crystal & symmetry & system & functional & volume [Å3/atom] & measured \\
\hline
orthorhombic Cr3AlB4 & #47 & - & r2SCAN & 8.7 & volume 8.83 Å³/atom (diffraction) \\
Sc3ZrPt2 & P4/mmm & - & r2SCAN & 19.6 & - \\
Sc3V3Ru10B4 & Amm2 & - & r2SCAN & 12.8 & - \\
KAu4Sn6 & Fddd & - & r2SCAN & 24.7 & volume 23.98 Å³/atom (293 K, diffraction) \\
monoclinic TaAs2 & #12 & - & LDA & 17.5 & - \\
tetragonal HfGeO4 & #88 & - & revPBE & 10.8 & volume 10.34 Å³/atom (diffraction) \\
Cs5AuI4 & I4/mmm & - & r2SCAN & 57.2 & - \\
monoclinic Al2UO6 & #12 & - & r2SCAN & 10.7 & - \\
TiBr2 & P-3m1 & - & r²SCAN+U+rVV10 & 27.2 & - \\
Na2AgNbO4 & I-42m & - & MACE-MPA-0 (machine-learned potential) & 16.9 & - \\
Ga6AlP6As & R3m & at 1 GPa & SevenNet-0+D3(BJ) (machine-learned potential) & 20.2 & - \\
orthorhombic CrMnAsF & #59 & - & r²SCAN+rVV10 & 16.5 & - \\
orthorhombic Bi3GaS6 & #36 & - & r²SCAN+rVV10 & 24.4 & - \\
hexagonal Ba2Mn2Sb2O & #194 & - & r²SCAN+rVV10 & 27.1 & volume 27.50 Å³/atom (diffraction) \\
triclinic Ag2ZnSnS3Se & #1 & - & HSEsol & 23.1 & - \\
rhombohedral H4SnNCl3 & #146 & pressure: 4.5 GPa & LDA & 15.6 & - \\
tetragonal Sr2PdTiO6 & #87 & - & r2SCAN & 12.0 & - \\
Mn0.75Zn0.25Pd & P4/mmm & random alloy & r2SCAN & 14.5 & - \\
monoclinic Ga2Ti7O6 & #12 & - & r2SCAN & 11.8 & - \\
Heusler Co2MnSi & - & - & r²SCAN+rVV10 & 10.8 & volume 11.09 Å³/atom (diffraction) \\
rhombohedral In2AsTe & #166 & - & r²SCAN+rVV10 & 25.8 & - \\
trigonal LaPtSbO6 & #149 & under biaxial strain of -1.6% in the (10-10) plane & HSE06 & 13.6 & - \\
tetragonal Ni2B & #140 & pressure: 4.5 GPa & PET-MAD-S 1.6 (machine-learned potential) & 8.4 & Ni2B (I4/mcm) at ambient pressure: volume 8.82 Å³/atom (diffraction) \\
tetragonal NiGa2Se4 & #82 & spin-paired calculation & r2SCAN & 22.8 & - \\
tetragonal Pd3Zn2In & #123 & - & r2SCAN & 15.1 & - \\
hexagonal BaPd2Al & #194 & - & PBEsol & 23.0 & - \\
CaLa2Pd & Pnma & - & PBEsol & 30.3 & - \\
YNiSb & F-43m & - & LDA & 20.0 & volume 20.96 Å³/atom (diffraction) \\
Ba2Be2PuO6 & R-3m & - & r2SCAN & 14.5 & - \\
orthorhombic NaCdAs & #62 & - & r2SCAN & 22.6 & volume 22.71 Å³/atom (diffraction) \\
orthorhombic U(PO4)F & #62 & - & r²SCAN+U & 13.9 & - \\
tetragonal Zr3Cu5 & #123 & - & r2SCAN & 15.8 & - \\